OsBrCl₆ (C2/c) by r²SCAN+rVV10 -> energy above the convex hull 39 meV atom⁻¹, cohesion energy 2.74 eV/atom, density ρ 3.56 g cm⁻³, formation energy per atom including spin-orbit coupling -0.503 eV/atom
Mg₃HfTi₂N₆ (C2/m), conduction electrons by HSE06 + SOC -> S (300 K, doping 1e+18 cm⁻³) -504 μV K⁻¹, S (300 K, doping 1e+19 cm⁻³) -310 μV K⁻¹, S (300 K, doping 1e+20 cm⁻³) -137 μV K⁻¹, S (300 K, doping 1e+21 cm⁻³) -37 μV K⁻¹
niobium iron antimonide (NbFeSb) (F4̄3m), -3% (001) biaxial strain by PBEsol -> frequency of the lowest Γ-point optical mode (negative values denote imaginary frequencies) 194.1 cm^-1, isotropic average of the lattice thermal conductivity tensor at 300 K 31.95 W m⁻¹ K⁻¹, lattice thermal conductivity perpendicular to the c axis at 300 K 34.01 W m⁻¹ K⁻¹, lattice thermal conductivity parallel to c (300 K) 27.84 W m⁻¹ K⁻¹, average κ_L at 300 K (isotopically pure) 32.28 W m⁻¹ K⁻¹ [measured: unstrained NbFeSb (F-43m): thermal conductivity 17 W/(m K) (polycrystal, 295 K)]
corundum V2O3 (R-3c), -2% biaxial strain in the (11-20) plane by PET-OMat-S (machine-learned potential) (remark: doubtful: it relaxed to a cell whose proportions differ from the given one's by over 8%; without LO-TO splitting) -> ω_max(Γ) 674 cm^-1
Mg₃YLu₂Co₂Au (Amm2) by PET-OMat-S (machine-learned potential) -> formation energy per atom -0.30 eV/atom
Co3InSnS2 (R-3m), Sn vacancy by r²SCAN with HSE06 band edges -> transition level ε(+1/0) measured from the VBM 0.35 eV, transition level ε(+1/0) measured down from the CBM 0.37 eV, transition level ε(0/-1) measured from the VBM 0.41 eV, transition level ε(0/-1) measured down from the CBM 0.31 eV
Gd₃In (Pm3̄m) by r2SCAN -> magnetic moment per atom 5.83 μB per atom
BiCO₃ (R3̄m) by r²SCAN+rVV10 -> mean atoms-in-molecules (AIM) charge on Bi 1.44 e, mean atoms-in-molecules (AIM) charge on C 2.34 e, mean atoms-in-molecules (AIM) charge on O -1.26 e
CaIrGaSn (Cmc21), at 0.5 GPa by r2SCAN -> density of states within about 0.2 eV of the Fermi energy 0.448 states/eV per atom
CaCuSn₂ (Cmcm) by r2SCAN -> Im ε_inter at ħω = 0.5 eV 24, Im ε_inter at ħω = 0.75 eV 17, Im ε_inter at ħω = 1 eV 13, Im ε_inter at ħω = 1.25 eV 20, Im ε_inter at ħω = 1.5 eV 19, Im ε_inter at ħω = 2 eV 18
Al₂(CN₂)₃ (R3̄c), Al-on-N antisite by r²SCAN with HSE06 band edges (remark: further charges may be stable) -> number of unpaired spins in charge state -2 0.00
BaRu(AsO₄)₂ (P3̄) by r2SCAN -> mean atoms-in-molecules (AIM) charge on Ba 1.70 e, mean atoms-in-molecules (AIM) charge on Ru 2.01 e, mean atoms-in-molecules (AIM) charge on As 2.79 e, mean atoms-in-molecules (AIM) charge on O -1.16 e
Cs2CuMnI6 (I4/mmm) by r²SCAN+U+rVV10 -> theoretical lowest direct bandgap 0.48 eV, theoretical E_g (with SOC) 0.17 eV
CdHgZn₂Te₄ (Aem2), Cm configuration, 62% heteroatomic pairs by HSE06 -> average volume per atom 32.0 Å³ per atom
LiYPdPb (F4̄3m), at the lattice parameters of LiYPdSn by HSE06 -> theoretical VBM–CBM gap 0.43 eV
Ti₃SnN (Pm3̄m) by r2SCAN -> shear modulus G 75 GPa, Young's modulus (Y) 193 GPa